Computed values

cubic BAs by LDA → volume 13 Å³ per atom; vs experiment: volume = 13.63 Å³/atom (diffraction)
B1 Lu1 Ru3 (Pm-3m) by r²SCAN → volume 14 Å³ per atom
perovskite-type LaRh3B by GGA-PBE → volume 16 Å³ per atom; vs experiment: volume = 15.42 Å³/atom (diffraction)
Nb1 Pb1 S2 (P-6m2) by r²SCAN → volume 21 Å³ per atom
Ca1 Mg2 Sb2 (P-3m1) by GGA-PBEsol → volume 28 Å³ per atom; vs experiment: volume = 28.51 Å³/atom (diffraction)
delafossite LuAgO2 by HSE → volume 16 Å³ per atom
K1 Rb2 Se4 Ta1 (I-42m) by r²SCAN → volume 35 Å³ per atom
K2CaSiO4 (I-4) by r²SCAN → volume 16 Å³ per atom
Au1 Ge1 La1 (P6_3mc), -1.5% biaxial strain in the (0001) plane by r2SCAN+SOC → volume 24 Å³ per atom; vs experiment: unstrained Au1 Ge1 La1 (P63mc): volume = 23.45 Å³/atom (diffraction)
B1 ScN by LDA → volume 11 Å³ per atom; vs experiment: volume = 11.39 Å³/atom (diffraction)
CuAl2-type CuIn2 (I4/mcm) by GGA-PBEsol → volume 19 Å³ per atom
Be1 Cd1 S1 Se1 (R3m) by MS2 → volume 21 Å³ per atom